The electron affinity of nitrogen (N) is not positive, as its atom forms no stable anion. The electron affinity of phosphorus (P) is 0.75 eV.